Calculated properties

TiCu3 (space group Fm-3m) was studied in PBEsol, where its energy of formation equals -0.08 eV per atom.
Within PBEsol, ScInF₄ (space group No. 15) is found to have an energy of formation of -3.18 eV per atom.
Within PET-OMat-S (machine-learned potential), wurtzite gallium mononitride is found to have an energy of formation of -0.52 eV per atom. In the lab, GaN (P63mc) shows a formation enthalpy of -130 kJ/mol (a quantity whose measured values have been debated).
Within r2SCAN, Ti₂Ni₃Pt₄ (space group No. 12) is found to have an energy of formation of -0.66 eV per atom.
wurtzite cadmium monosulfide was studied in PET-MAD (a learned potential that was trained on r²SCAN), at its own relaxed structure and not DFT's, where its energy of formation equals -0.80 eV per atom. In the lab, it shows a formation enthalpy of -34 kcal/mol.
A random alloy of Cd0.625Sn0.375S (space group P63mc) was studied in r²SCAN+rVV10 (remark: The cell didn't keep the structure that is given, since its atoms moved up to 1.9 Å from their sites and it was strained by 5%, so its values are those of a distorted form), where its energy of formation equals -0.58 eV per atom.
MoV₃S₄Se₄ (space group No. 156) was studied in PET-OMat-S (machine-learned potential) (remark: doubtful: it includes the strain energy of another functional's geometry), where its energy of formation equals -0.70 eV per atom.
K₂AuO₂ (space group No. 139) was studied in r2SCAN, where its energy of formation equals -1.06 eV per atom.